Computed values

HfSiAs (space group Pnma, orthorhombic) by DFT-r2SCAN => energy of formation -0.7 eV/atom
V2MoCr (space group R-3m, rhombohedral) by DFT-r2SCAN => energy of formation 0.0 eV/atom
antifluorite K2ReCl6 (space group Fm-3m) by r²SCAN+rVV10 => energy of formation -1.6 eV/atom; vs experimental value: formation enthalpy -1333 kJ/mol, or -1.535 eV/atom (solution thermochemistry)
PdTa4S8 (space group P63/mmc) by DFT-r2SCAN => energy of formation -1.1 eV/atom
ZrAu8 (space group I4/mmm, tetragonal) by DFT-PBEsol => energy of formation -0.2 eV/atom
Al3SbO6 (space group Cmc21) by r²SCAN+rVV10 => energy of formation -2.9 eV/atom
CaAl2Te4 (space group I422, tetragonal) by AM05 (remark: doubtful: it includes the strain energy of another functional's geometry) => energy of formation -0.7 eV/atom
Ti2MnVPt4 (space group Cmmm, orthorhombic) by MS-B86bl (remark: doubtful: it includes the strain energy of another functional's geometry) => energy of formation -0.8 eV/atom
Na2NiRhO4 (space group P2/m) by r²SCAN+U => energy of formation -1.4 eV/atom
InAl2As2P (space group P3m1) by DFT-PBEsol => energy of formation -0.4 eV/atom
InGaSnO5 (space group P2/m, monoclinic) by DFT-HSE06 => energy of formation -1.8 eV/atom
TaPd12In3 (space group Cmmm) by DFT-r2SCAN => energy of formation -0.5 eV/atom
Ba2ZnGa4Si3 (space group P-4m2, tetragonal) by DFT-r2SCAN => energy of formation -0.3 eV/atom
Cu2InGaTe4 (space group I-42m, tetragonal) by MACE-MPA-0 (machine-learned potential) => energy of formation -0.3 eV/atom
Mn6RuRh (space group P4/mmm, tetragonal) by DFT-r2SCAN => energy of formation -0.2 eV/atom
ScFeO3 (space group Amm2, orthorhombic) by DFT-r2SCAN (remark: not the ground state) => energy of formation -2.7 eV/atom
Sr2SiSe2S2 (space group P21/m, monoclinic) by r²SCAN+rVV10 => energy of formation -1.7 eV/atom
Ru4IrCo9 (space group P3m1) by BLYP (remark: doubtful: it includes the strain energy of another functional's geometry) => energy of formation 0.2 eV/atom
Ca2PdCuAl4 (space group Amm2, orthorhombic) by N12 => energy of formation -0.5 eV/atom
CoNiIr4Si4 (space group P-3m1), 1 + 1 superlattice by AM05 => energy of formation -0.6 eV/atom
Mo2Re2S7Se (space group P3m1, trigonal) by r²SCAN+D3(BJ) => energy of formation -0.7 eV/atom
NaCaLuF6 (space group Imm2, orthorhombic) by HSEsol => energy of formation -3.9 eV/atom
MgZnS2 (space group I41/amd, tetragonal) by DFT (LDA) => energy of formation -1.2 eV/atom
Sr2AlIrSbO3 (space group P4/nmm, tetragonal) by DFT-r2SCAN => energy of formation -2.3 eV/atom
SrGdSi4N7 (space group P63mc, hexagonal) by DFT-r2SCAN => energy of formation -1.4 eV/atom
Rb3Ag2HAs4O14 (space group P-1, triclinic) by DFT-r2SCAN => energy of formation -1.3 eV/atom
jimboite (manganese orthoborate) by DFT-r2SCAN => energy of formation -2.2 eV/atom
La6AlSn (space group P4/mmm, tetragonal) by DFT-r2SCAN => energy of formation -0.4 eV/atom
Al3PAs2 (space group Imm2, orthorhombic) by PET-OMat-S (machine-learned potential) => energy of formation -0.5 eV/atom
MgBeS2 (space group P41212, tetragonal) by r²SCAN+rVV10 => energy of formation -1.4 eV/atom
BaMgGe (space group P63/mmc, hexagonal) by DFT-r2SCAN => energy of formation -0.6 eV/atom
Mn3Cr5O16 (space group Cm, monoclinic) by r²SCAN+U => energy of formation -1.9 eV/atom